Band gap, by material and method

ZnO (F-43m)
- calculated, GW (G0W0 from LDA): 2.16 eV
- calculated, GW (G0W0 from PBE): 1.74 eV
- calculated, TM: 0.53 eV
- calculated, GW (G0W0 from r2SCAN): 2.31 eV
- calculated, HSE06+D3(BJ): 2.36 eV
- calculated, LDA (VWN): 0.64 eV
- calculated, LDA: 0.64 eV
- calculated, revPBE+D3(BJ): 0.75 eV
- lab: 3.27 eV (zinc blende)

Ca2Cu6P5 (I4/mmm)
- calculated, GGA-PBEsol: 0.00 eV
- calculated, r2SCAN+D3(BJ): 0.00 eV
- calculated, GGA-PBE: 0.00 eV
- calculated, LDA: 0.00 eV
- calculated, r²SCAN: 0.00 eV
- calculated, r2SCAN+rVV10: 0.00 eV
- calculated, AM05: 0.00 eV
- calculated, PBE+D3(BJ): 0.00 eV
- lab: 0 eV (a metal, no gap)

padmaite (BiPdSe)
- calculated, GGA-PBEsol: 0.00 eV
- calculated, rSCAN: 0.00 eV
- calculated, GGA-PBE: 0.00 eV
- calculated, SCAN: 0.00 eV
- calculated, HSE: 0.00 eV
- calculated, N12-SX: 0.00 eV
- calculated, r²SCAN: 0.00 eV
- calculated, LDA: 0.00 eV
- lab: 0 eV (a metal, no gap)

K2EuGeSe5 (P21/c)
- calculated, r2SCAN+D4: 0.29 eV
- calculated, GGA-PBEsol: 0.12 eV
- calculated, LDA: 0.14 eV
- calculated, r²SCAN: 0.28 eV
- calculated, B3LYP: 2.00 eV
- calculated, HSE: 1.66 eV
- calculated, PBE0: 2.58 eV
- calculated, HSE06, on the r2SCAN+rVV10 structure: 1.66 eV
- lab: 1.84 eV (monoclinic)

MnTa3S6 (P6322)
- calculated, r²SCAN: 0.00 eV
- calculated, HSE: 0.00 eV
- calculated, r2SCAN+rVV10: 0.00 eV
- lab: 0 eV (metallic, no gap)

EuAuAs (P63/mmc)
- calculated, HISS: 0.00 eV
- calculated, SOGGA11: 0.00 eV
- calculated, HSE: 0.00 eV
- calculated, r²SCAN: 0.00 eV
- calculated, PBEsol+U+SOC: 0.00 eV
- calculated, GGA-PBEsol: 0.00 eV
- lab: 0 eV (metallic, no gap)

orthorhombic Ru2Si3
- calculated, PBE+D3: 0.57 eV
- calculated, r2SCAN0: 1.81 eV
- calculated, PBE0: 1.75 eV
- calculated, GGA-PBEsol: 0.54 eV
- calculated, LDA: 0.53 eV
- calculated, GGA-PBE: 0.55 eV
- calculated, r²SCAN: 0.66 eV
- calculated, HSE: 1.09 eV
- lab: 1.08 eV (orthorhombic, resistivity vs temperature)

Cu3Au-type PtCu3
- calculated, RPBE: 0.00 eV
- calculated, GGA-PBE: 0.00 eV
- calculated, SCAN+rVV10: 0.00 eV
- calculated, AM05+SOC: 0.00 eV
- calculated, r²SCAN: 0.00 eV
- calculated, mBEEF: 0.00 eV
- calculated, HSE: 0.00 eV
- calculated, LDA: 0.00 eV
- lab: 0 eV (ordered L1_2, metallic, no gap)